At the r²SCAN level, TcAsP3 (P-1) shows a heat of formation of -0.4 eV atom⁻¹.

At the r²SCAN+rVV10 level, Cs2HgNiCl6 (I4/mmm) shows a heat of formation of -1.5 eV atom⁻¹.

According to r²SCAN, CsScO2 (P63/mmc) has a heat of formation of -2.8 eV atom⁻¹.

At the r²SCAN level, ZrTiO4 (I-42m) (spin-unpolarized) shows a heat of formation of -3.4 eV atom⁻¹. When ZrTiO4 (alloy, Pbcn) is measured, the formation enthalpy is -2024 kJ/mol, or -3.497 eV/atom (298 K, oxide-melt solution calorimetry).

At the GGA-PBEsol level, BaMg2SbAs (C2/m) shows a heat of formation of -0.9 eV atom⁻¹.

According to GGA-PBE, Gd2ZnAl3 (P63/mmc) has a heat of formation of -0.5 eV atom⁻¹.

According to r²SCAN, PaCO (C2/m) has a heat of formation of -2.2 eV atom⁻¹.

According to r²SCAN+rVV10, GdBi3O4Cl4 (Pmm2) has a heat of formation of -2.0 eV atom⁻¹.

According to GGA-PBEsol, GaBAsSb (R3m) has a heat of formation of 0.1 eV atom⁻¹.

According to GGA-PBE, GaAl2PAs2 (I-4m2) has a heat of formation of -0.5 eV atom⁻¹.

According to GGA-PBE, BaPtGe3 (I4mm) has a heat of formation of -0.7 eV atom⁻¹.

According to r²SCAN+rVV10, Cs2ThI6 (Fm-3m) has a heat of formation of -1.6 eV atom⁻¹.